First-principles data

We ran DFT (PBE) on Cu (space group Fm-3m) and found that its DOS within ~0.2 eV of EF is 0.293 states/eV per atom, its avg. Fermi velocity vF is 11.26 10⁵ m/s, its shear modulus (VRH average) is 53.64 GPa, its Hill Young's modulus EH is 143.2 GPa, its c11 is 180.0 GPa and its c12 is 127.0 GPa. When it is measured, the shear modulus is 45 GPa (approximate), the Young's modulus is 120 GPa (293 K, soft), the C11 is 168.4 GPa (fcc) and the C12 is 121.4 GPa (single crystal, 300 K).
When PbLu2Se4 (space group Pnma) is calculated with hybrid DFT (HSE06), the calculated band gap is 2.4 eV.
When Nb2Si2CN (space group P4mm) is calculated with PET-MAD-S 1.6 (machine-learned potential), the c44 is 64.88 GPa, the ν (Hill average) is 0.312, the polycrystalline longitudinal elastic wave velocity vl is 7.400 km/s, the transverse elastic wave velocity in the polycrystal is 3.869 km/s and the ΘD (elastic) is 569.4 K.
When Mg3Au (space group P-3c1) is calculated with DFT (PBE), the unit cell dimension a is 8.109 Å, the unit-cell parameter c is 8.573 Å, the D_calc is 5.507 g cm⁻³, the average nearest-neighbour interatomic distance is 2.790 Å and the shortest nearest-neighbor distance is 2.736 Å. In experiments on it, a = 8.04, c = 8.46 Å (diffraction).
When LiHfIrGe (space group F-43m) is calculated with DFT (PBE), the magnetization M is 0.0 μB per atom.
When NbZr2CN2 (space group P3m1) is calculated with DFT (PBE), the calculated band gap is 0.0 eV.
We ran EAM (force field) on TaMo2 (space group P-3m1) and found that its c44 is 99.26 GPa, its ν (Hill average) is 0.315, its polycrystalline longitudinal elastic wave velocity vl is 5.498 km/s, its transverse elastic wave velocity in the polycrystal is 2.856 km/s and its ΘD (elastic) is 375.4 K.
We ran DFT-LDA on Mn3FeCo12 (space group P4/mmm) and found that its magnetization M is 0.5 μB per atom.